First-principles data

Ca<sub>2</sub>MnO<sub>6</sub>W (10-1) (space group #14), O termination above O, O and Ca by r2SCAN+U → perpendicular relaxation of the outermost oxygen atoms away from the slab's central plane -0.07 Å
HfTi5In4 (space group P4/mmm) by r2SCAN → ΔH<sub>f</sub> -0.20 eV per atom
cubic trivanadium silicide (100) surface by r2SCAN → work function φ 3.76 eV; vs lab value: V3Si (A15 (beta-tungsten structure), Pm-3n): work function 4.4 eV ((001) face, previous measurement quoted)
V<sub>3</sub>Se<sub>4</sub> (space group P-1), +0.75% uniaxial strain along [001] by PBEsol+DMFT → maximum long-time d-shell magnetic moment in the paramagnetic phase 2.137 μ_B, instantaneous d-shell moment (maximum over sites) 2.568 μ_B
intermetallic Sr3AlBi3 (space group #64) by r2SCAN+rVV10 → ΔE<sub>hull</sub> 0.0 meV/atom, cohesive energy 3.37 eV per atom, crystal density 6.07 g/cm^3, formation energy per atom including spin-orbit coupling -0.882 eV per atom
Ca5Ag4Zn, (101) film, about 7 Å thick ({510} on the underlying cubic axes), with Au for the outermost Ag by rev-vdW-DF2 → work function φ 3.44 eV
Ni3PtSi4 (space group Pm) by r2SCAN → imaginary part of the interband dielectric function at 0.5 eV 40, imaginary part of the interband dielectric function at 0.75 eV 21, imaginary part of the interband dielectric function at 1 eV 15, imaginary part of the interband dielectric function at 1.25 eV 13, imaginary part of the interband dielectric function at 1.5 eV 15, imaginary part of the interband dielectric function at 2 eV 18
CuSnAsSe<sub>3</sub> (space group P2<sub>1</sub>/m) by r2SCAN → b-axis hole effective mass 0.17 m0, m<sub>h</sub>* (14° from a) 0.53 m0, m* of holes at 14° from the normal to (001) 1.9 m0